{"formula": "Mg₂CdZn₂S₅", "sg": "I4̄m2", "case": "(1 0 0)-oriented surface, 7.8 Å film", "xc": "DFT (PBEsol)", "surface EA [eV]": 3.8}
{"formula": "half-Heusler ThRhSb", "xc": "r2SCAN+rVV10", "calculated direct gap Eg^dir [eV]": 1.30, "calculated electronic band gap Eg with SOC included [eV]": 0.89}
{"formula": "KAg₂TaSe₄", "sg": "Ama2", "xc": "r2SCAN and r2SCAN+rVV10", "ε∞": 5.00, "index of refraction (n)": 2.24, "linear birefringence": 0.122, "R (below Eg)": 0.146, "optical polarizability [Å³ per formula unit]": 31.8, "highest longitudinal-optic (LO) polar mode frequency [cm^-1]": 284}
{"formula": "Sr₃O(CO₄)", "sg": "I4/mcm", "case": "Cl replacing O (ClO), site 16l at 0.12 0.62 0.33", "xc": "r2SCAN with HSE06 band edges", "photoluminescence linewidth at room temperature for recombination of a valence-band hole with the defect in charge state 0 [eV]": 1.07}
{"formula": "Ba₂Pd₃P₃", "sg": "Immm", "xc": "r2SCAN meta-GGA", "reflectance (λ = 450 nm) [%]": 37, "reflectance (λ = 550 nm) [%]": 34, "reflectance (λ = 633 nm) [%]": 36, "reflectance (λ = 650 nm) [%]": 36}
{"formula": "Nb4InC2N", "sg": "P-6m2", "xc": "r2SCAN meta-GGA", "absorption cross section per unit volume of a small sphere in water from 400 to 700 nm [μm²/μm³]": 12, "absorption cross section per unit volume of a small sphere in water from 700 to 1350 nm [μm²/μm³]": 5.7}
{"formula": "SrNiPtSi₂", "sg": "I4̄m2", "xc": "r2SCAN meta-GGA", "absorption cross section per unit volume of a small sphere in water from 400 to 700 nm [μm²/μm³]": 24, "absorption cross section per unit volume of a small sphere in water from 700 to 1350 nm [μm²/μm³]": 8.0}
{"formula": "CsYHgSe3", "sg": "Cmcm", "case": "start: r²SCAN", "expt.": "band gap 2.54 eV (single crystal, (001) face, single-crystal optical absorption)", "xc": "GW (G0W0@r2SCAN)", "calculated band-gap energy [eV]": 2.8}
{"formula": "Pb5Se4Te", "sg": "R3m", "xc": "DFT (PBEsol)", "E_form [eV atom⁻¹]": -0.4}
{"formula": "Sc₃RuZn₂", "sg": "P4/mmm", "xc": "r2SCAN meta-GGA", "product of resistivity and electron mean free path along the least favourable axis [×10⁻¹⁶ Ω m²]": 10.7}
{"formula": "Y₃MnIn₃Ge₂", "sg": "P6̄2m", "xc": "r2SCAN meta-GGA", "largest magnetic moment from the spin density integrated over an atomic sphere [μB]": 3.61}
{"formula": "Mg₃FeO₄", "sg": "Pm3̄m", "xc": "mBEEF", "remark": "not the ground state", "calculated band-gap energy [eV]": 0.0}